DFT results

Crystal	Space group	Method	Result	experiment
HfI3	P63/mcm	PBEsol with spin–orbit coupling	a-axis resistivity at 300 K 390 μΩ cm; ρ (I ∥ c) at 300 K 70 μΩ cm	-
Ta3W	P4/mmm	PBEsol with spin–orbit coupling	a-axis resistivity at 300 K 11 μΩ cm; ρ (I ∥ c) at 300 K 10 μΩ cm	-
CrB-type BNi	-	r2SCAN meta-GGA	a-axis resistivity at 300 K 12 μΩ cm; electrical resistivity along the b axis at 300 K 9.5 μΩ cm; ρ (I ∥ c) at 300 K 8.3 μΩ cm	resistivity = 50 μΩ cm (295 K)
Cu4InMn	P63mc	DFT (PBEsol)	a-axis resistivity at 300 K 16 μΩ cm; ρ (I ∥ c) at 300 K 26 μΩ cm	-